Computed values

formula & symmetry & system & method & V/N [A^3/atom] & experimental value \\
\hline
tetragonal Hf$_{5}$Ru$_{4}$Cu & No. 123 & - & r²SCAN & 16.9 & - \\
monoclinic LaSAt & No. 12 & - & PET-MAD-S 1.6+D3(BJ) (machine-learned potential) & 36.4 & - \\
hexagonal magnesium sulphide & No. 186 & relaxed from P63mc & PET-OMAD-S (machine-learned potential) & 22.5 & MgS (Fm-3m): volume = 17.61 Å³/atom (diffraction) \\
tetragonal SmSnO & No. 129 & - & GGA-PBEsol & 21.1 & - \\